Calculated properties

## orthorhombic Y₃Ge₅(010) surface
r²SCAN results
surface energy: 0.82 J/m²

## GaAcCaO₄ (space group I4mm)
GGA-PBEsol results
static permittivity: 42.9

## Pd₃V(110) surface (space group Pm-3m), terminated by a half-occupied layer of VPd, with 2 Pd beneath
r²SCAN results
outer atoms move out from slab middle (V): -0.29 Å
outer atoms move out from slab middle (Pd): -0.02 Å

## ordered Ta₀.₂Nb₀.₈ (space group I4/m)
PET-MAD-S 1.6 (machine-learned potential) results
elastic constant C44: 15.88 GPa
Poisson's ratio (Hill average): 0.424
longitudinal speed of sound in a polycrystal: 3.655 km/s
transverse speed of sound in a polycrystal: 1.326 km/s
elastic Debye temperature: 170.4 K
experiment: Ta0.2Nb0.8 (alloy, Im-3m): Debye temperature = 257 K (calorimetric, low-temperature specific heat)

## ThCr2Si2-type Fe₂NpGe₂
GGA-PBEsol results
remark: doubtful
volume: 15.3 Å³ per atom

## CaBa₃Sb₂O₉ (space group C2/c)
r²SCAN results
quadrupole coupling size (Sb): 38.4 MHz
highest NQR line (Sb): 10.8 MHz

## In₂Zn₂Sr₃Ge₄ (space group P-3m1)
r²SCAN results
permittivity at 633 nm (ε1): 12
permittivity at 633 nm (ε2): 25

## Ta₂TiSb (space group P4₂/mmc)
r²SCAN results
quadrupole coupling size (Ta): 641 MHz
highest NQR line (Ta): 130 MHz
field gradient Vzz (Sb): -3.05 ×10²¹ V/m²
field gradient's asymmetry (Sb): 0.77
quadrupole coupling size (Sb): 40.0 MHz
highest NQR line (Sb): 11.0 MHz

## defect zinc blende Si₃P₄, H in an interstitial position, Δμ at the growth limit of lowest defect ΔHf
r2SCAN with HSE06 band edges results
formation energy with Fermi level at valence band top (charge +1): 0.26 eV
formation energy with Fermi level at valence band top (charge 0): 1.24 eV
formation energy with Fermi level at valence band top (charge -1): 2.83 eV

## Sr3PtGa10O20 (space group C2/m)
r²SCAN results
energy above hull: 0.0 meV/atom
cohesive energy: 5.04 eV/atom
density: 5.55 g/cm³
formation energy with spin-orbit coupling: -2.208 eV/atom

## CsRbAl2Br8 (space group R-3)
r2SCAN+rVV10 results
field gradient Vzz (Cs): -4.19 ×10²¹ V/m²
field gradient's asymmetry (Cs): 0.00
quadrupole coupling size (Cs): 0.348 MHz
highest NQR line (Cs): 0.074 MHz
field gradient Vzz (Rb): 0.24 ×10²¹ V/m²
field gradient's asymmetry (Rb): 0.00

## ordered Ge₀.₅Si₀.₅O₂ (space group I4₁md), ε_biax = +1.5% in the (001) plane
rigid-ion Morse (force field) results
energy relative to the unstrained cell: 5.280 meV/atom
mean in-plane stress, positive in tension: 6.097 GPa

## Bi₃Y₈SbTe₄ (space group R-3m)
r2SCAN+rVV10 results
band centre from the Fermi level (filled shells, Sb 5s): -10.05 eV
electrons per atom (filled shells, Sb 5p): 3.9
band centre from the Fermi level (filled shells, Sb 5p): -3.13 eV
electrons per atom (filled shells, Te 5s): 1.6
band centre from the Fermi level (filled shells, Te 5s): -12.83 eV
electrons per atom (filled shells, Te 5p): 4.6

## SnNi₃La₂Ge₄ (space group P-4m2), tin-119 Mössbauer spectra
r²SCAN results
isomer shift against CaSnO3 or SnO2 (Sn): 1.71 mm/s
quadrupole splitting (Sn): 0.68 mm/s
field gradient Vzz (Sn): -8.17 ×10²¹ V/m²
field gradient's asymmetry (Sn): 0.00

## Ca3Ni2Pd6Pt (space group R-3m)
r²SCAN results
states at Fermi level with spin-orbit coupling: 0.53 per eV per atom

## CrNiO₄ (space group Cmcm)
r2SCAN+U results
energy of formation: -1.56 eV per atom

## CdGeN2 (space group R3m)
HSE06+D3(BJ) results
computed band gap: 0.00 eV

## CrMgAs (space group P4/nmm)
r²SCAN results
energy of formation: -0.47 eV per atom

## TiNi2Si2 (space group I4/mmm)
N12 results
lowest optical phonon at the zone centre (negative if imaginary): 170.8 cm⁻¹

## RbCl(110) (Fm-3m) on CuGaS₂(110) (I-42d)
r2SCAN+rVV10 results
work of separation: 0.319 J/m²
shortest distance across: 2.29 Å
interface dipole: -1.88 eV

## Ag2TeI6 (space group P-31m)
optB88-vdW results
lowest optical phonon at the zone centre (negative if imaginary): 20.45 cm⁻¹

## ordered Mg₂.₅Zn₀.₅Ga (space group P6₃/mmc)
r²SCAN results
width of hyperbolic range: 0.06 eV
mean interband ε2 from 800 to 2500 nm: 34

## Ca3Pd4Sn2 (space group C2/m)
r²SCAN results
electrons per atom (filled shells, Pd 4d): 9.5
band centre from the Fermi level (filled shells, Pd 4d): -3.01 eV
electrons per atom (filled shells, Sn 5s): 1.5
band centre from the Fermi level (filled shells, Sn 5s): -7.64 eV
electrons per atom (filled shells, Sn 5p): 3.3
band centre from the Fermi level (filled shells, Sn 5p): -2.68 eV

## VMgLi₂O₄ (space group P2/m)
r2SCAN+U results
distance to the next valence band of its spin: 1.34 eV